Formula; Symmetry; System; Theory; Remark; Result; experiment
Nb2AlC MAX phase; P63/mmc; -; OFR2; -; "effective isotropic shear modulus μ 118 GPa; polycrystalline Young's modulus E 292 GPa; ν (polycrystalline) 0.238; C11 322 GPa; C12 104 GPa; C13 127 GPa"; shear modulus 117 GPa (polycrystal, ultrasonic speeds of sound), Young's modulus 294 GPa (polycrystal), Poisson's ratio 0.21
LiBaAs; P-6m2; -; r2SCAN+rVV10 shifted to the HSE06 gap; -; "refractive index extrapolated to infinite wavelength 2.86; high-frequency dielectric constant 8.18; refractive index at 589 nm 3.59; long-wavelength birefringence 0.349; birefringence (λ = 589 nm) 0.042; absorption threshold for vertical transitions at α = 1 μm⁻¹ 1.24 eV"; -
CaAlSiH; No. 156; holes in the valence band; r2SCAN + SOC; The undoped crystal's own electrons and holes change the coefficient by 10 μV/K or more up to 10¹⁸ per cm³ at 600 K and up to 10¹⁹ at 900 K, and the second set's often at heavier doping and lower temperature too. Those values, of which some even have their sign reversed, hang on the gap, and on giving electrons and holes the same relaxation time. r2SCAN usually makes a gap too narrow. HSE06 gives these bands a gap of 0.89 eV; "Seebeck coefficient S at T = 600 K and doping concentration 1e+18 cm⁻³ 463 μV/K; Seebeck coefficient S at T = 600 K and doping concentration 1e+19 cm⁻³ 294 μV/K; Seebeck coefficient S at T = 600 K and doping concentration 1e+20 cm⁻³ 134 μV/K; Seebeck coefficient S at T = 600 K and doping concentration 1e+21 cm⁻³ 70 μV/K"; -
Y2AlN3; No. 71; -; DFT (r2SCAN); -; "unit cell dimension a 3.249 angstrom; unit cell dimension b 4.815 angstrom; length of lattice vector c 9.771 angstrom; D_calc 5.362 g/cm^3; ⟨dNN⟩ 2.231 angstrom; minimum distance from N to its nearest neighbors 2.169 angstrom"; -
ordered Ge0.4375Si0.5625; No. 1; -; DFT (r2SCAN); -; "effective mass of electrons at an angle of 9° to the crystallographic b axis 0.27 m_e; electron mass in a direction 31° away from the perpendicular to the b–c plane 0.29 m_e; effective electron mass at 19° to the ab-plane normal 0.39 m_e"; -
YAgSe2; No. 113; -; DFT (r2SCAN); -; "ratio of bulk modulus to shear modulus 2.08; speed of longitudinal sound waves 4.01 km/s; transverse sound velocity 2.17 km/s; Debye sound velocity vD 2.42 km/s; Debye temp. 248 K; minimum lattice thermal conductivity 0.55 W/m-K"; -
orthorhombic SrSnO3; Pnma; -; DFT (r2SCAN); -; "average Bader volume of Sr 16.0 Å³; average Bader volume of Sn 9.6 Å³; average Bader volume of O 13.6 Å³"; -
Al2TeSe; P63mc; -; PET-MAD-S 1.6+D3(BJ) (machine-learned potential); -; V/N 27.9 Å³ per atom; -
Sr2Hf3O8; No. 12; -; DFT (r2SCAN); -; "mean onsite force constant of the strontium atoms 126 N/m; mean onsite force constant of the hafnium atoms 388 N/m; mean onsite force constant of the oxygen atoms 195 N/m"; -
La2Ni3Ga5; No. 72; -; DFT (r2SCAN); -; V/N 17.8 Å³ per atom; -
La4AuPTe2; P2/m; -; r2SCAN+rVV10; -; ρλ figure of merit along the worst transport axis 39.5 ×10⁻¹⁶ Ω m²; -
Sr2AuZn4Al3; No. 115; -; DFT (r2SCAN); -; bulk modulus 60 GPa; -
Ba5Ca; P-62m; -; r2SCAN+SOC; -; E_f 0.04 eV/atom; -
Sr2InAlS5; No. 36; electrons as charge carriers; HSE06 + SOC; -; "Seebeck coefficient S at T = 600 K and doping concentration 1e+18 cm⁻³ -494 μV/K; Seebeck coefficient S at T = 600 K and doping concentration 1e+19 cm⁻³ -304 μV/K; Seebeck coefficient S at T = 600 K and doping concentration 1e+20 cm⁻³ -164 μV/K; Seebeck coefficient S at T = 600 K and doping concentration 1e+21 cm⁻³ -89 μV/K"; -
SrH4P2O6; No. 2; -; r2SCAN+rVV10; -; "phonon free energy Fph(50 K) 147 meV/atom; phonon free energy Fph(100 K) 145 meV/atom; phonon free energy Fph(200 K) 137 meV/atom; phonon free energy Fph(298 K) 124 meV/atom; phonon free energy Fph(600 K) 58 meV/atom; phonon free energy Fph(1000 K) -74 meV/atom"; -
ordered Mg0.125Cd0.875O; No. 156; -; DFT (r2SCAN); -; "longitudinal e_max 1.59 C/m2; maximum longitudinal piezoelectric coefficient d33* 54.1 pC/N; largest shear piezoelectric strain coefficient 65.0 pC/N; magnitude of the hydrostatic piezoelectric coefficient dh 8.5 pC/N; largest longitudinal open-circuit electric field per unit uniaxial stress 255 mV m/N; maximum thickness-mode electromechanical coupling coefficient k_t² 19.2 %"; -
Ca2Zn6Al; No. 164; -; DFT (r2SCAN); -; "avg. Bader charge (Ca) 1.34 e; avg. Bader charge (Zn) -0.47 e; avg. Bader charge (Al) 0.13 e"; -
ZrCoZn; No. 63; -; DFT (r2SCAN); the magnetic order is undecided; "site magnetic moment (max.) 0.47 Bohr magnetons; μ_0M_s 0.00 T; magnitude of the spin polarisation P at the Fermi energy 0.00 %; E(lowest non-FM order) − E(FM) -1 meV per magnetic atom"; -
Rh7Pt5; No. 12; -; DFT (r2SCAN); -; "shortest Rh–Pt distance 2.70 angstrom; shortest Rh–Rh distance 2.70 angstrom"; -
P4/nmm LaOF(101) on I4/mmm WSi2(110); -; -; r2SCAN+rVV10; this method missed its lab check; zero-frequency relative permittivity of the film in the normal direction 13.6; -
tetragonal pentavanadium trisilicide; -; -; DFT (r2SCAN); -; "G-modulus 135 GPa; Young's modulus 331 GPa"; shear modulus 101 GPa, Young's modulus 257 GPa (D8m)
MgHg2Te3; P-3m1; -; PBEsol+D3(BJ); doubtful: it includes the strain energy of another functional's geometry; E_f -0.25 eV/atom; -
Au2(SeO3)2(SeO4); No. 36; V_Au center, host decomposition products as atomic reservoirs; r2SCAN+rVV10 with HSE06 band edges; -; formation energy for EF in the middle of the band gap 3.17 eV; -
HfWB2; Amm2; -; DFT (r2SCAN); -; E_f -0.70 eV/atom; -
cristobalite-type boron arsenate; -; V_O center; r2SCAN with HSE06 band edges; further charges may be stable; "number of unpaired spins in charge state +2 0.00; number of unpaired spins in charge state +1 1; number of unpaired spins in charge state 0 0.00"; -
P4/mmm TaRu(101) on P63mc AlN(11-20); -; -; r2SCAN+rVV10; this method failed a lab check: work of separation; work of interfacial separation 3.07 J/m^2; -
Sr3MnSi2O8; No. 164; -; r2SCAN+U; -; Curie-Weiss temperature θCW -12 K; -
a-Zr33.33O66.67; -; Ba_Zr center, arithmetic mean over sites; hybrid DFT (HSE06); "this method missed its lab check; a learned potential made the glass"; "vertical transition level (-1 → -2) relative to the valence band maximum 3.26 eV; vertical charge transition level below the CBM, charge -1 to -2 1.95 eV"; -
Pb2O3 (dilead trioxide); No. 14; holes in the valence band; r2SCAN + SOC; The undoped crystal's own electrons and holes change the coefficient by 10 μV/K or more up to 10¹⁸ per cm³ at 900 K, and the second set's often at heavier doping and lower temperature too. Those values hang on the gap, and on giving electrons and holes the same relaxation time. r2SCAN usually makes a gap too narrow. HSE06 gives these bands a gap of 1.97 eV; "Seebeck coefficient S at T = 900 K and doping concentration 1e+18 cm⁻³ 733 μV/K; Seebeck coefficient S at T = 900 K and doping concentration 1e+19 cm⁻³ 585 μV/K; Seebeck coefficient S at T = 900 K and doping concentration 1e+20 cm⁻³ 388 μV/K; Seebeck coefficient S at T = 900 K and doping concentration 1e+21 cm⁻³ 193 μV/K"; -
TiTaMn2Ge2; No. 189; -; DFT (r2SCAN); -; bulk modulus 141 GPa; -
Sr2InTaO6; No. 12; neutral V_O center, Wyckoff 8j, x = 0.04, y = 0.26, z = 0.3, oxygen-rich growth; DFT (r2SCAN); -; "ΔEf without atomic relaxation 6.22 eV; ΔM_net 0.0 Bohr magnetons"; -
Cs2NaCrI6; No. 164; -; PET-OMat-S (machine-learned potential); -; "C11 -1.43 GPa; C12 -9.48 GPa; C13 -34.26 GPa; C33 -68.58 GPa; C44 -0.34 GPa"; -